PBEsol+DMFT predicts that tetragonal Hf3Mn2Pd (space group P4/mmm) has a linear specific heat coefficient γ of 11.574 mJ/(mol K²). r²SCAN gives tetragonal Sc4Zn (space group I4/mmm) an E_hull of 56 meV/atom, a cohesive energy Ec of 3.64 eV atom⁻¹, a N(EF) of 0.83 per eV per atom, a γ_band of 9.80 mJ/(mol K²) and a density ρ of 3.59 g/cm³. r²SCAN predicts that tetragonal Au5In4Sn (space group I4/m) has an E_hull of 63 meV/atom, a cohesive energy Ec of 3.19 eV atom⁻¹, a N(EF) of 0.35 per eV per atom, a γ_band of 8.2 mJ/(mol K²), a density ρ of 11.31 g/cm³ and a formation energy E_f calculated with spin–orbit coupling (SOC) of -0.185 eV atom⁻¹. r²SCAN predicts that tetragonal YTi2Al4 (space group I4/mmm) has an E_hull of 26 meV/atom, a cohesive energy Ec of 4.46 eV atom⁻¹, a N(EF) of 0.61 per eV per atom, a γ_band of 10.08 mJ/(mol K²) and a density ρ of 3.77 g/cm³. PBEsol+DMFT predicts that a rhombohedral Ta2NbCo9(0001) slab (space group R-3m) (slab thickness = 6.2 Å) has a linear specific heat coefficient γ of 90.62 mJ/(mol K²). r²SCAN predicts that NiIn3 (space group Pnma) has an E_hull of 51 meV/atom, a cohesive energy Ec of 3.06 eV atom⁻¹, a N(EF) of 0.34 per eV per atom, a γ_band of 3.24 mJ/(mol K²) and a density ρ of 8.38 g/cm³. r²SCAN, harmonic, at constant volume gives hexagonal CoGa2Al6 (space group P-62m) a harmonic phonon specific heat Cph at 298 K using the r2SCAN functional of 204.3 J/(mol K). r²SCAN gives tetragonal LaCu4AsP2 (space group P4/nmm) an E_hull of 39 meV/atom, a cohesive energy Ec of 4.17 eV atom⁻¹, a N(EF) of 0.15 per eV per atom, a γ_band of 2.80 mJ/(mol K²) and a density ρ of 6.90 g/cm³. r²SCAN gives Cu3Si (space group Pmmn) an E_hull of 12 meV/atom, a cohesive energy Ec of 4.15 eV atom⁻¹, a N(EF) of 0.24 per eV per atom, a γ_band of 2.32 mJ/(mol K²) and a density ρ of 7.80 g/cm³. r²SCAN gives cubic RuTe2 (space group Pa-3) a vibrational entropy S_vib at T = 50 K of 7.2 J/(mol K), a vibrational entropy S_vib at T = 100 K of 30.0 J/(mol K), a vibrational entropy S_vib at T = 200 K of 70.5 J/(mol K), a vibrational entropy S_vib at T = 298 K of 97.8 J/(mol K), a vibrational entropy S_vib at T = 600 K of 148.8 J/(mol K) and a vibrational entropy S_vib at T = 1000 K of 186.6 J/(mol K). In experiments on RuTe2 (Pa-3), the standard entropy is 94.95 J/(mol K) (powder, 298.15 K, adiabatic calorimetry). r²SCAN predicts that rhombohedral YMg2Pt4Al (space group R-3m) has an E_hull of 79 meV/atom, a cohesive energy Ec of 5.25 eV atom⁻¹, a N(EF) of 0.36 per eV per atom, a γ_band of 6.88 mJ/(mol K²), a density ρ of 11.54 g/cm³ and a formation energy E_f calculated with spin–orbit coupling (SOC) of -0.979 eV atom⁻¹. r²SCAN predicts that orthorhombic CaFe6Ga6 (space group Immm) has an E_hull of 43 meV/atom, a cohesive energy Ec of 3.82 eV atom⁻¹, a N(EF) of 0.54 per eV per atom, a γ_band of 16.4 mJ/(mol K²) and a density ρ of 7.03 g/cm³. r²SCAN predicts that monoclinic CrRh6Ir2 (space group C2/m) has an E_hull of 24 meV/atom, a cohesive energy Ec of 5.67 eV atom⁻¹, a N(EF) of 1.07 per eV per atom, a γ_band of 22.68 mJ/(mol K²), a density ρ of 14.17 g/cm³ and a formation energy E_f calculated with spin–orbit coupling (SOC) of -0.080 eV atom⁻¹. r²SCAN gives hexagonal TaRu5 (space group P-62m) an E_hull of 75 meV/atom, a cohesive energy Ec of 6.68 eV atom⁻¹, a N(EF) of 1.07 per eV per atom, a γ_band of 15.12 mJ/(mol K²), a density ρ of 13.38 g/cm³ and a formation energy E_f calculated with spin–orbit coupling (SOC) of -0.108 eV atom⁻¹. r²SCAN predicts that orthorhombic SnSi7 (space group Cmm2) has a lowest optical-branch frequency at the BZ center (negative for an imaginary mode) of 85.76 cm-1, a coefficient of linear expansion at 300 K averaged over the three principal axes of 2.784 ppm/K, a Grüneisen parameter at 300 K of 0.446, a Cp at 300 K of 164.96 J/(mol K) and an entropy S at T = 298.15 K of 178.40 J/(mol K). PBEsol+DMFT predicts that cubic ScFe (space group Pm-3m) has a linear specific heat coefficient γ of 22.20 mJ/(mol K²). r²SCAN predicts that trigonal BiAlTeO6 (space group P312) has a vibrational entropy S_vib at T = 50 K of 13.5 J/(mol K), a vibrational entropy S_vib at T = 100 K of 42.3 J/(mol K), a vibrational entropy S_vib at T = 200 K of 105.3 J/(mol K), a vibrational entropy S_vib at T = 298 K of 162.9 J/(mol K), a vibrational entropy S_vib at T = 600 K of 293.4 J/(mol K) and a vibrational entropy S_vib at T = 1000 K of 401.4 J/(mol K). PBEsol+DMFT predicts that zinc-blende CoN (biaxial ε∥ = +2%, (110) plane) has a linear specific heat coefficient γ of 5.290 mJ/(mol K²). r²SCAN predicts that tetragonal ScTiRh2 (space group P4/mmm) has an E_hull of 18 meV/atom, a cohesive energy Ec of 5.82 eV atom⁻¹, a N(EF) of 0.69 per eV per atom, a γ_band of 6.52 mJ/(mol K²) and a density ρ of 7.89 g/cm³. r²SCAN gives tetragonal YNb2Pd9 (space group I4/mmm) an E_hull of 29 meV/atom, a cohesive energy Ec of 5.05 eV atom⁻¹, a N(EF) of 0.31 per eV per atom, a γ_band of 8.8 mJ/(mol K²) and a density ρ of 10.67 g/cm³. r²SCAN gives trigonal Ta10Al6B (space group P-31m) an E_hull of 31 meV/atom, a cohesive energy Ec of 6.66 eV atom⁻¹, a N(EF) of 0.59 per eV per atom, a γ_band of 23.8 mJ/(mol K²), a density ρ of 11.89 g/cm³ and a formation energy E_f calculated with spin–orbit coupling (SOC) of -0.362 eV atom⁻¹. PBEsol+DMFT gives hexagonal NbS (space group P-6m2) (biaxial ε∥ = +2.25%, (0001) plane) a linear specific heat coefficient γ of 3.910 mJ/(mol K²). PBEsol+DMFT predicts that a (100)-oriented film of LaPdGaAl2 (~9 Å slab cut parallel to {100} of the tetragonal parent structure, with Tl occupying the outermost Al sites) has a linear specific heat coefficient γ of 8.265 mJ/(mol K²). r²SCAN gives tetragonal Hf2TiIn (space group I4/mmm) an E_hull of 17 meV/atom, a cohesive energy Ec of 5.12 eV atom⁻¹, a N(EF) of 0.66 per eV per atom, a γ_band of 6.20 mJ/(mol K²), a density ρ of 10.48 g/cm³ and a formation energy E_f calculated with spin–orbit coupling (SOC) of -0.172 eV atom⁻¹.